Calculated properties

At the r2SCAN meta-GGA level, ZrPd5 (Cmmm) shows a reflectance (450 nm) of 60 %, a reflectance (550 nm) of 59 %, a reflectance (633 nm) of 54 % and a reflectance (650 nm) of 54 %.
According to r2SCAN+rVV10, GeSeS (Pmm2, No. 25) has a shear modulus of 13.9 GPa, a Young's modulus of 36.2 GPa, a Poisson ratio of 0.30, a density of 4.19 g/cm³, a hydrostatic bulk modulus of 23.1 GPa and a universal anisotropy index of 21. As measured, GeSeS (α) has a density of 4 g/cm³.
According to r2SCAN+rVV10, melt-quenched amorphous 55Ta<sub>2</sub>O<sub>5</sub>-26.4HfO<sub>2</sub>-18.6ZrO<sub>2</sub> (mol%) (remark: a learned potential made the glass) has a harmonic heat capacity (100 K) of 0.128 J/(g K), a harmonic heat capacity (150 K) of 0.189 J/(g K), a harmonic heat capacity (200 K) of 0.237 J/(g K), a harmonic heat capacity (250 K) of 0.273 J/(g K), a harmonic heat capacity (300 K) of 0.300 J/(g K) and a harmonic heat capacity (400 K) of 0.335 J/(g K).
According to r2SCAN meta-GGA, Ta<sub>5</sub>Ge<sub>3</sub> (P6<sub>3</sub>/mcm, No. 193) has a formation energy of -0.3 eV/atom.
According to GGA-PBEsol, SrGa2O4 (Pnma) has a mean electron effective mass of 0.27 m_e.
At the HSE06 hybrid DFT level, Ba<sub>3</sub>CaRu<sub>2</sub>O<sub>9</sub>(01-11) surface (P-3m1, No. 164) (outermost layer Ba (out of Ba<sub>3</sub>O), subsurface O, from the bulk band edges) shows a surface ionization energy of 4.4 eV.
According to r2SCAN with spin–orbit coupling, K<sub>2</sub>IF (P4/nmm, No. 129) has a valence spin splitting of 0.00 meV, a valence spin splitting coefficient α of 0.00 eV Å, a conduction spin splitting of 0.00 meV and a conduction spin splitting coefficient α of 0.00 eV Å.
At the r2SCAN with spin–orbit coupling level, CB electrons in KLiTe (P4/nmm, No. 129) shows a highest power factor over relaxation time (300 K) of 4.8 ×10¹⁰ W/(m K² s), a highest power factor over relaxation time (600 K) of 22 ×10¹⁰ W/(m K² s) and a highest power factor over relaxation time (900 K) of 48 ×10¹⁰ W/(m K² s).
According to r2SCAN+rVV10, CsK<sub>2</sub>BiCl<sub>6</sub> (C2/c, No. 15) has an energy above hull of 0.0 meV/atom, a cohesive energy of 3.25 eV/atom, a density of 3.41 g/cm³ and a formation energy with spin-orbit coupling of -1.900 eV/atom.
According to HSE06 hybrid DFT, ordered SrSe<sub>0.25</sub>Te<sub>0.75</sub> (Cmmm, No. 65) ([100] axis strained uniaxially by +2.4%) has a lattice constant a of 9.554 Å, a lattice constant b of 13.16 Å, a lattice constant c of 4.610 Å, a density of 4.654 g/cm³, a mean distance to the nearest neighbour of 3.264 Å and a shortest distance from Te to its first shell of neighbours of 3.291 Å.
At the r2SCAN with spin–orbit coupling level, Cu<sub>3</sub>MnS<sub>4</sub> (I-42m, No. 121) shows a spin magnetisation of 0.16 T.
According to vdW-DF-cx, Lu<sub>2</sub>AuZn (Pm, No. 6) has a calculated band gap of 0.0 eV.
According to r2SCAN meta-GGA, Ti<sub>3</sub>Sb<sub>4</sub>O<sub>12</sub> (I-43d, No. 220) has a volume of 17 Å³/atom.
According to r2SCAN+rVV10, In<sub>2</sub>SnBi (Pmmn, No. 59) (remark: metallic, and in good metals electrons carry most of the heat) has a bulk over shear modulus of 2.12, a longitudinal sound speed of 3.18 km/s, a transverse sound speed of 1.71 km/s, a mean sound speed of 1.91 km/s, a Debye temperature of 188 K and a minimum lattice thermal conductivity of 0.40 W/(m K).
At the r2SCAN with HSE06 band edges level, Cl<sub>O</sub> in Cu<sub>2</sub>MgO<sub>4</sub> (I4<sub>1</sub>/a, No. 88) (host decomposition products as atomic reservoirs) (remark: further charges may be stable) shows a formation energy with Fermi level in mid gap of 2.85 eV.
According to r2SCAN meta-GGA, La<sub>2</sub>In<sub>3</sub>Sn<sub>3</sub> (Pmmm, No. 47) has a plasma frequency of 5.43 eV, a rms Fermi velocity of 8.38 ×10⁵ m/s, a resistivity times mean free path of 15.1 ×10⁻¹⁶ Ω m², a lowest plasma frequency of 5.28 eV, a highest plasma frequency of 5.55 eV and a resistivity times mean free path along best axis of 14.3 ×10⁻¹⁶ Ω m².
At the r2SCAN meta-GGA level, ordered Hf<sub>0.25</sub>Ti<sub>0.75</sub>Zn (P4/mmm, No. 123) shows a shear modulus of 58.2 GPa, a Young's modulus of 151 GPa, a Poisson ratio of 0.29, a density of 7.66 g/cm³, a hydrostatic bulk modulus of 122 GPa and a universal anisotropy index of 2.9.
At the r2SCAN meta-GGA level, ZrNiGe<sub>2</sub> (Cmcm, No. 63) (elements: metals) shows an energy of the cheapest swap of two unlike atoms of 0.64 eV.
At the r2SCAN with spin–orbit coupling level, SrAl<sub>2</sub>H<sub>2</sub> (P-3m1, No. 164) (remark: The undoped crystal's own electrons and holes change the coefficient by 10 μV/K or more up to 10²⁰ per cm³ at 300 K, up to 10²⁰ at 600 K and up to 10²⁰ at 900 K, and the second set's often at heavier doping and lower temperature too. Those values, of which some even have their sign reversed, hang on the overlap, and on giving electrons and holes the same relaxation time. r2SCAN can close a real gap. HSE06 gives these bands no gap) shows a undoped Seebeck coefficient with scattering by density of states (300 K) of -7 μV/K, a undoped Seebeck coefficient with scattering by density of states (600 K) of -4 μV/K and a undoped Seebeck coefficient with scattering by density of states (900 K) of -6 μV/K.
According to GGA-PBEsol, Al<sub>6</sub>P<sub>2</sub>AsSb<sub>3</sub> (P3m1, No. 156) has a formation energy of -0.3 eV/atom.
At the r2SCAN meta-GGA level, VCoRhGa (F-43m, No. 216) shows a calculated whole band gap of the insulating spin of 0.42 eV.
At the r2SCAN meta-GGA level, hieratite (K<sub>2</sub>SiF<sub>6</sub>) shows a density of 2.82 g/cm³, an energy above competing phases of -73 meV/atom and a cohesive energy of 4.71 eV/atom. In the lab, K2SiF6 (Fm-3m) shows a density of 2.665 g/cm³ (cubic, 290 K).
According to r2SCAN+rVV10, V<sub>3</sub>Te<sub>4</sub> (P6<sub>3</sub>/m, No. 176) has a bulk modulus of 38 GPa.
At the r2SCAN meta-GGA level, Zr<sub>6</sub>FeSb<sub>2</sub> (P-62m, No. 189) shows a lattice constant a of 7.816 Å, a lattice constant c of 3.614 Å, a density of 7.354 g/cm³ and a mean distance to the nearest neighbour of 2.818 Å. As measured, Zr6FeSb2 (P-62m) has a = 7.752, c = 3.663 Å (polycrystal, powder XRD).
According to r2SCAN+rVV10, amorphous Sb15Te65S20 (remark: a learned potential made the glass) has a harmonic heat capacity (100 K) of 0.182 J/(g K), a harmonic heat capacity (150 K) of 0.205 J/(g K), a harmonic heat capacity (200 K) of 0.215 J/(g K), a harmonic heat capacity (250 K) of 0.220 J/(g K), a harmonic heat capacity (300 K) of 0.224 J/(g K) and a harmonic heat capacity (400 K) of 0.227 J/(g K).
According to r2SCAN meta-GGA, Bi2CmO4At (P4/mmm) has a mean Bader charge (Bi) of 1.79 e, a mean Bader charge (Cm) of 2.17 e, a mean Bader charge (O) of -1.29 e and a mean Bader charge (At) of -0.58 e.
According to r2SCAN+rVV10, ThMgRh2 (Fm-3m) has a density of 10.11 g/cm³, an energy above competing phases of 82 meV/atom, a cohesive energy of 5.60 eV/atom and a states at Fermi level of 0.49 per eV per atom.
At the r2SCAN with HSE06 band edges level, Ba vacancy in BaSrCu2Se2F2 (P4mm) (in the growth that favours it most) (remark: further charges may be stable) shows a formation energy with Fermi level in mid gap of -0.36 eV.
According to CAM-B3LYP, CaAt<sub>2</sub> (P-3m1, No. 164) has a calculated smallest direct gap of 6.569 eV.
At the HSE06 hybrid DFT level, InAl<sub>3</sub>BN<sub>5</sub> (R3m, No. 160) shows a mean electron effective mass of 0.39 m_e.
According to r2SCAN meta-GGA, shcherbinaite (V<sub>2</sub>O<sub>5</sub>) has a lowest optical phonon at the zone centre (negative if imaginary) of 66.03 cm⁻¹, a mean lattice thermal conductivity at 300 K of 6.322 W/(m K) and a mean lattice thermal conductivity at 300 K with a single isotope of each element of 6.329 W/(m K). Experiment gives V2O5 (Pmmn) a thermal conductivity of 4.4 W/(m K) (298 K).
According to r2SCAN meta-GGA, Zr<sub>3</sub>NiRh<sub>2</sub>Ga<sub>3</sub> (P-62m, No. 189) has a mean Bader basin volume (Zr) of 13.7 Å³, a mean Bader basin volume (Ni) of 15.2 Å³, a mean Bader basin volume (Rh) of 21.5 Å³ and a mean Bader basin volume (Ga) of 16.3 Å³.